Ni2Ge3O8 [C2/m] / r2SCAN+U / mean free path at which the normalized cumulative κph reaches 0.5 at 300 K in r²SCAN+U BTE calculations 102.5 nm / r2SCAN+U BTE 4ph share of heat-carrying phonon scattering at T = 300 K 2.9 % / relative increase in r²SCAN+U κph at T = 300 K with isotope scattering switched off 2.1 %
Ca3SeS2 [P-3m1], vacancy on the calcium sublattice (VCa), lattice site 1a (0 0 0), growth environment most favourable for its incorporation / r2SCAN with HSE06 band edges / energy of formation for net charge +2 with the electron chemical potential at the VBM 2.70 eV / energy of formation for net charge -1 with the electron chemical potential at the VBM 3.41 eV / energy of formation for net charge -2 with the electron chemical potential at the VBM 4.10 eV
lanthanum oxyselenide (La2O2Se) [P-3m1], vacancy on the oxygen sublattice (VO) / r2SCAN with HSE06 band edges (remark: further charges may be stable) / (+/2+) defect level above the top of the valence band 1.62 eV / (+/2+) defect level below the bottom of the conduction band 1.76 eV / (0/+) defect level above the top of the valence band 2.63 eV / (0/+) defect level below the bottom of the conduction band 0.75 eV
Ca3Li4Si2N6 [C2/m] / hybrid DFT (HSE06) / computed minimum direct energy gap 3.60 eV / computed E_gap with SO coupling 3.52 eV
half-Heusler CoZrSb / derived from AMSET without the carriers' screening of phonons (r2SCAN's bands fitted to HSE06's, with spin-orbit coupling), and from the phonons' Boltzmann equation (r2SCAN) / p-type zT_max at 600 K with κ_lat extrapolated from 300 K 0.358
In7P5As2 [I-4m2] / PET-OMAD-S (machine-learned potential) / bulk modulus B 62 GPa
Sc-Zr-Ti-Fe compound ScZr4Ti3Fe16 [P-43m], double counting: fixed, bands: r2scan, kelvin: 600 / r2SCAN+DMFT at 600 K with a fixed double counting / magnetic-ion contribution to the states at the poorer edge of the DMFT gap (0 if there is no gap or a wide band sets it) 0.00 %
1T-titanium disulfide, -1% uniaxial deformation along [11-20] / HSE06+D3(BJ) / lowest q = 0 optical phonon frequency ν_opt (minus sign if imaginary) 147.3 cm⁻¹
La-Zn-Al compound La2ZnAl2 [C2/m] / DFT (r2SCAN) / shear elastic modulus 30.3 GPa / Young's modulus (Y) 76.3 GPa / lateral contraction ratio ν 0.26 / mass per unit volume 5.15 g cm⁻³ / bulk modulus B 52.3 GPa / universal anisotropy 0.95
Mn-Co-Pt compound Mn2CoPt [P4/mmm] / OFR2 / DOS within ~0.2 eV of EF 0.540 states/eV per atom / DOS spin polarization near EF 71.62 % / largest on-site spin moment 3.461 Bohr magnetons
W-Ir compound W7Ir [Pm-3] / PET-MAD-S 1.6 (machine-learned potential) / polycrystalline P-wave velocity 4.664 km s⁻¹ / polycrystalline shear wave velocity 2.524 km s⁻¹ / elastic Debye temperature θD 333.9 K
amorphous Hf0.79Al0.15La0.06Ox / r2SCAN+rVV10 (remark: a learned potential made the glass) / ε∞ 4.16 / static dielectric constant ε0 19.0
Y8CP3S3 [R-3m] / DFT (r2SCAN) / volume-normalized absorption cross section of a small nanosphere in water (400–700 nm) 13 μm²/μm³ / volume-normalized absorption cross section of a small nanosphere in water (700–1350 nm) 20 μm²/μm³
beta-GaS [P63/mmc] / r2SCAN+D3 / energy per unit area required to peel a layer from the bulk 16.9 meV/Å²
La-Ag-Sn compound LaAg3Sn2 [C2/m] / DFT (r2SCAN) / volume-normalized absorption cross section of a small nanosphere in water (400–700 nm) 15 μm²/μm³ / volume-normalized absorption cross section of a small nanosphere in water (700–1350 nm) 4.9 μm²/μm³
monoclinic hafnium oxide [P2_1/c], complex formed by lithium at an interstitial site and lanthanum replacing hafnium (Li_i–La_Hf) / PBE0 (remark: some electrons of La_Hf–Li_i(-1) may be the host's own) / (-/0) defect level above the top of the valence band 6.00 eV
Pt-Ag-Cu-Al compound Pt2AgCu3Al2 [R3m] / EAM (force field) (remark: without LO-TO splitting) / highest optical phonon frequency at Γ 270 cm⁻¹
FePtP (iron platinum phosphide) [P4/nmm] / DFT (r2SCAN) / DOS(EF) 0.41 per eV per atom
BaCuCrS3 [Cmcm] / DFT (r2SCAN) / hole effective density of states (Nv) at 300 K 2.5e+19 cm⁻³ / ΔE to next VB (same spin) 0.12 eV / energy offset to the valence-band maximum of the other spin channel 0.04 eV
MgZnO2 (magnesium zinc oxide) [P3m1] / GW (G0W0 from r2SCAN) / computed minimum direct energy gap 4.30 eV / VBM quasiparticle weight Z 0.77 / quasiparticle weight at the conduction band minimum 0.84 / computed E_gap with SO coupling 4.27 eV / computed minimum direct band gap with spin-orbit coupling 4.27 eV; vs expt.: Mg0.5Zn0.5O (alloy): band gap = 4.5 eV (film, metastable solid solution); MgZnO2 (alloy, P63mc): band gap = 4.5 eV (film)
Tl2AgNpS4 (thallium silver neptunium sulfide) [P2/m] / DFT (r2SCAN) / Np-site μ_spin magnitude (incl. SOC) 2.41 Bohr magnetons / S-site μ_spin magnitude (incl. SOC) 0.11 Bohr magnetons
InSnCrF6 (indium tin chromium fluoride) [P3], ultrathin sheet, 1 layer thick / hybrid DFT (HSE06) / largest on-site spin moment 2.875 Bohr magnetons
TlHg2InCl4 [P1] / r2SCAN+rVV10 shifted to the HSE06 gap / computed onset energy in excess of the band gap Eg 0.39 eV / direct-transition absorption onset at α = 10 × 10⁴ cm⁻¹ 2.94 eV / α_direct at λ = 589 nm 1.6 per μm / ideal solar cell efficiency η (thickness L = 0.5 μm, direct absorption) 16.5 %
MgCu2SiSe4 [I-42m], (105) face, Se-terminated, with Cu, Si, Se and Se beneath, from the bulk band edges / DFT (r2SCAN) / E_vac − E_VBM 5.10 eV